{"compound": "Mn2SeS", "space_group": "P-6m2", "method": "DFT (r2SCAN)", "maximum on-site magnetic moment [Bohr magnetons]": 4.27, "saturation magnetization [T]": 0.00, "E(lowest non-FM order) − E(FM) [meV per magnetic atom]": -199}
{"compound": "Mn2Pd", "space_group": "Pmma", "method": "DFT (r2SCAN)", "maximum on-site magnetic moment [Bohr magnetons]": 4.09, "saturation magnetization [T]": 0.00, "modulus of the electron spin polarization P(E_F) [%]": 0.00, "E(lowest non-FM order) − E(FM) [meV per magnetic atom]": -169}
{"compound": "Co2Cs2K4O5", "space_group": "P42/mnm, no. 136", "method": "r2SCAN+rVV10", "maximum on-site magnetic moment [Bohr magnetons]": 2.22, "saturation magnetization [T]": 0.00, "E(lowest non-FM order) − E(FM) [meV per magnetic atom]": -91}
{"compound": "Co7PbPd24", "space_group": "Pm-3m, no. 221", "method": "DFT (r2SCAN)", "maximum on-site magnetic moment [Bohr magnetons]": 2.32, "saturation magnetization [T]": 0.55, "modulus of the electron spin polarization P(E_F) [%]": 65, "E(lowest non-FM order) − E(FM) [meV per magnetic atom]": 13}
{"compound": "CrCuNi6", "space_group": "P4/mmm, no. 123", "method": "DFT (r2SCAN)", "remark": "the magnetic order is undecided", "maximum on-site magnetic moment [Bohr magnetons]": 2.38, "saturation magnetization [T]": 0.00, "modulus of the electron spin polarization P(E_F) [%]": 75, "E(lowest non-FM order) − E(FM) [meV per magnetic atom]": 3}
{"compound": "AgNiO5Y2", "space_group": "Immm, no. 71", "method": "r2SCAN+U", "maximum on-site magnetic moment [Bohr magnetons]": 1.63, "saturation magnetization [T]": 0.00, "E(lowest non-FM order) − E(FM) [meV per magnetic atom]": -25}
{"compound": "Cs2FeO4 (cesium ferrate)", "space_group": "Pnma, no. 62", "method": "DFT (r2SCAN)", "remark": "the magnetic order is undecided", "maximum on-site magnetic moment [Bohr magnetons]": 1.28, "saturation magnetization [T]": 0.00, "E(lowest non-FM order) − E(FM) [meV per magnetic atom]": -1}
{"compound": "Ca3RuCu2", "space_group": "P21/m", "method": "DFT (r2SCAN)", "maximum on-site magnetic moment [Bohr magnetons]": 0.10, "saturation magnetization [T]": 0.00, "modulus of the electron spin polarization P(E_F) [%]": 1, "E(lowest non-FM order) − E(FM) [meV per magnetic atom]": 31}
{"compound": "Co5MgNi4Y2", "space_group": "R3m, no. 160", "method": "DFT (r2SCAN)", "remark": "the magnetic order is undecided", "maximum on-site magnetic moment [Bohr magnetons]": 1.82, "saturation magnetization [T]": 0.60, "modulus of the electron spin polarization P(E_F) [%]": 57, "E(lowest non-FM order) − E(FM) [meV per magnetic atom]": 1}
{"compound": "Fe4O9Ta2", "space_group": "Cc, no. 9", "method": "r2SCAN+U", "maximum on-site magnetic moment [Bohr magnetons]": 3.43, "saturation magnetization [T]": 0.00, "E(lowest non-FM order) − E(FM) [meV per magnetic atom]": -11}
{"compound": "B2Fe5P", "space_group": "I4/mcm, no. 140", "lab value": "ordered moment 1.73 μB (tetragonal, for Fe, magnetization), net moment 1.07 μB/atom (with about 12% of the phosphorus replaced by boron, at 2 K, by magnetometry, on a single crystal)", "method": "DFT (r2SCAN)", "maximum on-site magnetic moment [Bohr magnetons]": 2.57, "saturation magnetization [T]": 1.67, "modulus of the electron spin polarization P(E_F) [%]": 50, "E(lowest non-FM order) − E(FM) [meV per magnetic atom]": 14}
{"compound": "FeInMg3N4", "space_group": "P2/m, no. 10", "method": "DFT (r2SCAN)", "maximum on-site magnetic moment [Bohr magnetons]": 3.24, "saturation magnetization [T]": 0.00}
{"compound": "Sc2Si", "space_group": "Pnma, no. 62", "method": "DFT (r2SCAN)", "maximum on-site magnetic moment [Bohr magnetons]": 0.49, "saturation magnetization [T]": 0.35, "modulus of the electron spin polarization P(E_F) [%]": 13, "E(lowest non-FM order) − E(FM) [meV per magnetic atom]": 27}
{"compound": "Cu4Mn3FeIn8O20", "space_group": "Pmm2", "method": "DFT (r2SCAN)", "maximum on-site magnetic moment [Bohr magnetons]": 3.66, "saturation magnetization [T]": 0.00, "E(lowest non-FM order) − E(FM) [meV per magnetic atom]": -189}
{"compound": "CoCrCuH4Ni", "space_group": "Cm, no. 8", "method": "DFT (r2SCAN)", "maximum on-site magnetic moment [Bohr magnetons]": 2.52, "saturation magnetization [T]": 0.00, "modulus of the electron spin polarization P(E_F) [%]": 0.00, "E(lowest non-FM order) − E(FM) [meV per magnetic atom]": -133}
{"compound": "MnNi2Te3", "space_group": "P21/m, no. 11", "method": "r2SCAN+rVV10", "remark": "the magnetic order is undecided", "maximum on-site magnetic moment [Bohr magnetons]": 3.79, "saturation magnetization [T]": 0.22, "modulus of the electron spin polarization P(E_F) [%]": 34, "E(lowest non-FM order) − E(FM) [meV per magnetic atom]": 0.0}